- Cd(BH4)2 (P-4n2): HSE06 hybrid DFT calculated band gap 5.26 eV
- ScCo2Ge2 (I4/mmm): DFT (PBEsol) volume 14.3 Å³ per atom
- CaSnF6 (Fm-3m): r2SCAN meta-GGA volume 18.8 Å³ per atom
- Th2IrGe4 (Amm2): r2SCAN meta-GGA density 10.37 g/cm³, cohesive energy 5.66 eV/atom, states at Fermi level 0.34 per eV per atom
- layered hexagonal AlN (P63/mmc), -1.5% biaxial strain in the (10-10) plane: DFT (PBE) lattice constant c 4.124 Å, density 3.475 g/cm³, mean distance to the nearest neighbour 1.911 Å, shortest distance from N to its first shell of neighbours 1.911 Å, longest distance from N to its first shell of neighbours 2.062 Å, strain normal to the (10-10) plane 1.356 % [measured: unstrained AlN (P63mc): density = 3.255 g/cm³ (ceramic, 98-99.8% purity)]
- KB2F7 (Pc): HSE06 hybrid DFT calculated least direct gap 10.94 eV
- ReCo2Pd2 (P63/mmc), double counting: fixed, kelvin: 600: PBEsol+DMFT at 600 K with a fixed double counting magnetic ions' share of the states at the poorer edge of the gap by DMFT, taken as 0 if there is no gap or a wide band sets it 0.0 %
- YCuAs2 (P4/nmm): PET-OMAD-S (machine-learned potential) volume 18.1 Å³ per atom [measured: volume = 18.67 Å³/atom (293 K, diffraction)]
- Co3MnO4 (I-42m): r2SCAN+U formation energy -1.42 eV per atom
- MgCdZnSe3 (P3m1): DFT (PBE) (remark: doubtful) static dielectric constant 9.9
- RuCuAl4 (I422): DFT (PBEsol) (remark: without LO-TO splitting) highest zone-center phonon frequency 367 cm⁻¹
- CsCl-type PdMg (Pm-3m): r2SCAN meta-GGA (remark: doubtful) mean Fermi velocity 6.839 10⁵ m/s
- system with formula AlGaIn2Sb4: VASP (HSE06, coarse mesh) radiative coefficient B 1.13 10⁻¹⁰ cm³/s, log10 of the direct electron Auger coefficient Cn -29.23 cm⁶/s, height of the lowest X or L valley -0.0136 eV
- GdLu2ScAl4 (P4/mmm): r2SCAN meta-GGA shear modulus 40 GPa, Young's modulus 101 GPa
- Nb2Be3 (Fdd2): PBEsol with the coupling to phonons Sommerfeld coefficient γ 10.13 mJ/(mol K²)
- rock-salt SrSe (Fm-3m), -0.75% uniaxial strain along [001]: PET-OMAD-S (machine-learned potential) energy relative to the unstrained cell 0.531 meV/atom, uniaxial stress, positive in tension -0.769 GPa
- Ni6InTe2 (I4mm): r2SCAN+rVV10 density 8.93 g/cm³, cohesive energy 4.25 eV/atom, states at Fermi level 0.53 per eV per atom
- rubidium tetrahydridoborate (RbBH4) (Fm-3m): HSE06 hybrid DFT calculated band gap 6.78 eV
- TiV2O5 (Cc): r2SCAN+U largest atomic moment 1.51 μB, magnetisation 0.00 T, lead of parallel spins over the best other order -21.1 meV per magnetic atom
- Cs2LiPt3Ga4 (I4/mmm): DFT (PBE) formation energy -0.48 eV per atom
- ordered CuGaSe1.5S0.5 (Fmm2): the Wannier-Mott model (on r2SCAN's masses and permittivity) radius of the exciton by the Wannier-Mott model 80.9 Å, binding energy of the exciton by the Wannier-Mott model 0.010 eV
- ScCuSn (P63mc): HSE06 hybrid DFT net magnetic moment 0.00 μB per atom
- ZrTa2C3 (P-3m1): r2SCAN meta-GGA resistivity from phonons at 300 K (in the basal plane) 21.14 μΩ cm, resistivity from phonons at 300 K (along c) 19.81 μΩ cm, electron-phonon coupling constant λ 0.680, electrons' mean free path at 300 K 5.237 nm
- molybdenum monoboride (MoB) (Cmcm), using the NbB cell parameters: r2SCAN meta-GGA lowest optical phonon at the zone centre (negative if imaginary) 146.1 cm⁻¹
- LiSrP (Pnma): r2SCAN+rVV10, with polar phonons by Feynman's polaron mass of the electrons' large polaron 0.613 mₑ
- Ca2PdTe (R-3m): r2SCAN+rVV10 volume 28.4 Å³ per atom
- Ag2CuSn (Pm): r2SCAN meta-GGA (remark: doubtful: it includes the strain energy of another functional's geometry) formation energy 0.09 eV per atom
- Mg2ReTcO6 (R3): r2SCAN meta-GGA calculated least direct gap 1.24 eV
- Ta4VC5 (C2/m), spin-unpolarized: r2SCAN+rVV10 formation energy -0.68 eV per atom
- LiPbF3 (R3c): HSE06 hybrid DFT calculated band gap 5.67 eV
- K2BeC4 (I-42d): r2SCAN meta-GGA density 1.81 g/cm³, energy above competing phases 229 meV/atom, cohesive energy 5.00 eV/atom
- silicon(IV) oxide (SiO2) (I41/amd): LDA (VWN) (remark: doubtful: it includes the strain energy of another functional's geometry) energy relative to the rutile structure 80.77 meV/atom